{"compound": "cubic AuSn₃", "space_group": "Pm3̄m", "method": "PBEsol", "ρ [g/cm^3]": 9.708, "mean NN distance [angstrom]": 3.222, "a [angstrom]": 4.557, "mean bond length between the Sn site and its 12 nearest neighbours [angstrom]": 3.222}
{"compound": "hexagonal vanadium(II) sulfide (VS)", "space_group": "P6₃/mmc", "system": "double counting: following, kelvin: 600", "method": "PBEsol+DMFT at 600 K", "magnetic-ion contribution to the states at the poorer edge of the DMFT gap (0 if there is no gap or a wide band sets it) [%]": 86}
{"compound": "monoclinic HfSn₂S₅Se", "space_group": "Cm", "system": "freestanding sheet, 1 layer", "method": "r2SCAN+D3(BJ)", "cleaving energy [J m⁻²]": 0.29}
{"compound": "monoclinic calcium thiocyanate (Ca(SCN)₂)", "space_group": "C2/c", "system": "gap: own, wavelength: 589, thickness: 500", "method": "r2SCAN", "theoretical blueshift of the optical absorption onset from the electronic band gap [eV]": 0.28, "theoretical E_P at the smallest direct gap [eV]": 0.22, "polarization-dependent absorption edge shift [eV]": 0.21, "abs. coeff. (589 nm) [per μm]": 0.00, "maximum theoretical power conversion efficiency (PCE) of a solar absorber layer 500 nm thick [%]": 0.0, "index of refraction at 589 nm": 2.16}
{"compound": "orthorhombic carborundum (SiC)", "space_group": "Pmm2", "system": "+4.5% biaxial strain in the (100) plane, other dimensions held", "method": "LDA", "average DOS within approximately ±0.4 eV of the Fermi level [states/eV per atom]": 0.155}
{"compound": "tetragonal CuMn₂InTe₄", "space_group": "I4̄2m", "method": "r2SCAN linear response, Monte Carlo", "Néel temperature from linear-response theory [K]": 139}
{"compound": "monoclinic Rb₄PtCrSe₄", "space_group": "P2₁", "method": "PBE", "magnetization M [μB per atom]": 0.00}
{"compound": "ZrBeSb", "space_group": "P63/mmc", "method": "r2SCAN", "ΔH_f [eV/atom]": -0.22}
{"compound": "tetragonal AgBrF₄", "space_group": "I4/mcm", "method": "DD-r2SCANH with spin-orbit coupling", "DD-r2SCANH minimum direct gap minus fundamental gap [eV]": 0.00}
{"compound": "Li5Pt3Sb3", "space_group": "P63/mmc", "method": "r2SCAN", "width of the hyperbolic energy window [eV]": 0.01, "chroma C*": 12, "lightness index L*": 73, "color coordinate a*": 1, "CIELAB b*": 12, "minimum plasma frequency over polarization directions [eV]": 2.17}
{"compound": "trigonal Sc₃SbO₆", "space_group": "P3̄", "method": "r2SCAN+D4", "average volume per atom [Å^3/atom]": 13.9}
{"compound": "rhombohedral PbBi₂S₄", "space_group": "R3̄m", "method": "r2SCAN", "ρ [g/cm^3]": 6.60, "decomposition energy ΔE_d (compound minus competing phases) [meV per atom]": 21, "atomisation energy per atom [eV/atom]": 3.22, "measured": "PbBi2S4 (galenabismuthite, Pnma): density 7.04 g/cm³ (298 K)"}
{"compound": "NaCoF4", "space_group": "P21/c", "method": "r2SCAN", "ρ [g/cm^3]": 3.51, "decomposition energy ΔE_d (compound minus competing phases) [meV per atom]": -27, "atomisation energy per atom [eV/atom]": 4.05}
{"compound": "LiCr2O4", "space_group": "Pmc21", "method": "r2SCAN+U fit to orders, mean field", "mean-field Curie temperature from energy mapping [K]": 695}
{"compound": "GaSe:Zn (N_Zn = 10^16.65 cm⁻³, T_growth = 900 °C, anion share = 0.8)", "method": "VASP (PBEsol with hybrid band edges)", "remark": "in holes, at the solubility limit", "log₁₀ of the upper limit on doping in cm⁻³": 15.47}
{"compound": "rhombohedral Sb", "space_group": "R-3m", "method": "PBEsol", "ρ [g/cm^3]": 6.768, "mean NN distance [angstrom]": 2.931, "a [angstrom]": 4.327, "cell parameter along the c axis [angstrom]": 11.05, "mean bond length between the Sb site and its 6 nearest neighbours [angstrom]": 3.114, "measured": "density 6.697 g/cm³ (hex), a = 4.307, c = 11.273 Å (trigonal)"}
{"compound": "AuCu I", "system": "+1.5% biaxial strain in the (001) plane", "method": "EAM (force field)", "softest optical mode frequency at q = 0 (negative if unstable) [cm^-1]": 147.6}
{"compound": "orthorhombic HfO(ClO₂)₂", "space_group": "I2₁2₁2₁", "method": "r2SCAN", "ρ [g/cm^3]": 4.20, "decomposition energy ΔE_d (compound minus competing phases) [meV per atom]": 337, "atomisation energy per atom [eV/atom]": 4.02}
{"compound": "AlB2-type niobium diboride", "space_group": "P6/mmm", "system": "+2% biaxial strain in the (11-20) plane, other dimensions held", "method": "r2SCAN", "softest optical mode frequency at q = 0 (negative if unstable) [cm^-1]": 378.4, "electron-phonon interaction constant lambda": 0.944, "electron MFP at 300 K [nm]": 5.232, "measured": "unstrained NbB2 (P6/mmm): electron–phonon coupling constant 0.36 (polycrystal, by McMillan's formula, McMillan formula from calorimetric Tc and Debye temperature)"}
{"compound": "cubic Ti₂NiOs", "space_group": "Fm3̄m", "method": "r2SCAN", "ρ [g/cm^3]": 10.13, "decomposition energy ΔE_d (compound minus competing phases) [meV per atom]": 33, "atomisation energy per atom [eV/atom]": 6.11, "density of states at the Fermi level [per eV per atom]": 0.40}
{"compound": "tetragonal MgHgSe₂", "space_group": "P4̄m2", "method": "PBEsol", "average volume per atom [Å^3/atom]": 27.5}
{"compound": "orthorhombic sodium metagermanate (Na₂GeO₃)", "space_group": "Cmc2₁", "system": "temperature: 300", "method": "Boltzmann equation in PET-MAD (on a structure that the potential relaxed and DFT didn't)", "Λ_50 at 300 K (phonon BTE, MLIP) [nm]": 21.5}
{"compound": "tetragonal lanthanum oxide fluoride", "method": "r2SCAN", "ρ [g/cm^3]": 6.05, "decomposition energy ΔE_d (compound minus competing phases) [meV per atom]": 90, "atomisation energy per atom [eV/atom]": 6.61, "measured": "LaOF (phase not stated): density 6.02 g/cm³"}
{"compound": "B2 TiRu", "space_group": "Pm3̄m", "method": "r2SCAN", "resistivity ρ at 300 K [μΩ-cm]": 5.3}
{"compound": "ScPbSe2", "space_group": "P4/mmm", "method": "PBEsol", "incompressibility [GPa]": 66}
{"compound": "monoclinic calcium monoaluminate (CaAl₂O₄)", "space_group": "C2/c", "method": "r2SCAN", "ΔH_f [eV/atom]": -3.29, "measured": "CaAl2O4 (P21/c): formation enthalpy -560 kcal/mol (298 K)"}
{"compound": "trigonal B₂NP", "space_group": "P3m1", "system": "+0.75% biaxial strain in the (0001) plane", "method": "GFN1-xTB (tight binding)", "hole effective mass (harmonic mean over directions) [mₑ]": 0.366, "elastic strain energy [meV per atom]": 1.537, "avg. in-plane stress (+ = tension) [GPa]": 3.581}
{"compound": "ScAg2Al", "space_group": "Fm-3m", "method": "PBEsol", "average DOS within approximately ±0.2 eV of the Fermi level [states/eV per atom]": 0.397, "⟨v_F⟩ [10⁵ m/s]": 5.892, "G_VRH [GPa]": 32.33, "aggregate Young's modulus Y (VRH) [GPa]": 88.15, "elastic stiffness constant C11 [GPa]": 124.2, "elastic stiffness constant C12 [GPa]": 98.87}
{"compound": "cubic CsFeO₂", "method": "HSE06", "magnetization M [μB per atom]": 0.00}
{"compound": "hexagonal boron nitride", "system": "at 3 GPa", "method": "GW (G0W0@LDA)", "theoretical electronic band gap [eV]": 4.48, "measured": "BN (hexagonal, P63/mmc) at ambient pressure: band gap 6.4 eV (approximate)"}
{"compound": "cubic ScMgRhPt", "space_group": "F4̄3m", "method": "r2SCAN", "r2SCAN electron-phonon resistivity at 300 K in the lowest-resistivity direction [μΩ-cm]": 8.07, "r2SCAN electrical resistivity anisotropy ratio (max/min)": 1, "phonon-limited resistivity at 77 K from the Ziman formula (r2SCAN) [μΩ-cm]": 1.26, "temperature coefficient of the phonon-limited resistivity at 300 K in r2SCAN [% per K]": 0.37, "τ_Drude(300 K) [fs]": 27.2, "ħω_p (r²SCAN) [eV]": 4.72}
{"compound": "Re2TcRh2", "space_group": "R3m", "method": "r2SCAN", "ρ [g/cm^3]": 15.83, "atomisation energy per atom [eV/atom]": 6.55, "density of states at the Fermi level [per eV per atom]": 0.78}